Computed values

tetragonal TiNiAg (I4mm), (1 1 0) slab, 6.7-Å-thick slab
functional: MACE-MPA-0 (machine-learned potential)
γ_surf: 1.4 J/m^2

tetragonal FePtAuCu (I-4m2)
functional: MS2
magnetic moment per atom: 0.9 μ_B/atom

orthorhombic Y2P4O13 (C222_1)
functional: r2SCAN
heat of formation: -2.9 eV/atom

hexagonal Ti4AlGeN2 (P-6m2)
functional: r2SCAN
remark: metallic, and in good metals electrons carry most of the heat
electronic thermal conductivity from the Wiedemann–Franz law at room temperature: 33 W/mK
B/G: 1.47
P-wave velocity V_P: 8.04 km s⁻¹
transverse wave speed c_T: 4.80 km s⁻¹
v_m: 5.31 km s⁻¹
Debye temperature (Θ_D): 675 K
κ_min: 1.8 W/mK

cubic Ca3Rh4In4 (I-43m)
functional: r2SCAN
Ca 3d projected DOS at the Fermi level (states/eV per Ca atom): 0.22
Rh 4d projected DOS at the Fermi level (states/eV per Rh atom): 0.52
In 5s projected DOS at the Fermi level (states/eV per In atom): 0.044
In 5p projected DOS at the Fermi level (states/eV per In atom): 0.41

monoclinic Li3ClIBr (Cc)
functional: PET-OMAD-S (machine-learned potential)
isotropic aggregate V_S: 1.432 km s⁻¹
Debye temperature Θ_D from the average sound velocity: 164.1 K

tetragonal LaMnSbO (P4/nmm), at T = 600 K
functional: r2SCAN
50% quantile of the κ_L-weighted phonon frequency distribution for a 100 nm grain size: 63 1/cm
90% quantile of the κ_L-weighted phonon frequency distribution for a 100 nm grain size: 291 1/cm

hexagonal Mn3Ge (P63/mmc)
functional: r2SCAN
bare Drude plasma energy: 3.04 eV
lowest plasmon energy: 16.94 eV
solar absorptance α_s (opaque): 45 %
visible light transmittance of a 10 nm film: 25 %
mean imaginary dielectric constant ε₂ due to interband transitions at wavelengths of 800 to 2500 nm: 37

triclinic C25H35NO4 (P1)
functional: r2SCAN+rVV10
distance between the nearest hydrogen and oxygen atoms: 0.97 Å
distance between the nearest carbon and hydrogen atoms: 1.08 Å
distance between the nearest carbon and oxygen atoms: 1.21 Å
distance between the nearest carbon and nitrogen atoms: 1.33 Å
shortest C–C distance: 1.37 Å

orthorhombic MoCr2C (Cmcm)
functional: r2SCAN
interband imaginary permittivity ε″ at 3 eV: 23
interband imaginary permittivity ε″ at 5 eV: 14

hexagonal Y166 (YMn6Sn6) (P6/mmm)
functional: r2SCAN
mean atomic volume: 20 Å^3/atom

zinc-blende ZnSe (F-43m), complex of Al replacing Zn and a vacant Zn site
functional: HSE06
remark: the host may rearrange around Al_Zn–v_Zn(+1); the host may rearrange around v_Zn(+1)
binding energy E_b for p-type limit, E_F = E_v (energy cost of separating the pair): 0.23 eV

tetragonal Pt6ZnSn (P4/mmm)
functional: r2SCAN
calculated E_g^SOC: 0.00 eV

monoclinic SrRhSb (P2_1/c), (0 0 1) slab, Sb termination above Sr
functional: r2SCAN+rVV10
γ_surf: 1.2 J/m^2

monoclinic C10H9NO2 (P2_1), under 2 GPa pressure
functional: rVV10
mean atomic volume: 8 Å^3/atom
experiment: C10H9NO2 (P21) at ambient pressure: volume = 9.85 Å³/atom (294 K, diffraction)

orthorhombic WSSe (Pnma), atomically thin sheet, 2 layers thick
functional: r2SCAN
E_vac − E_CBM: 3.8 eV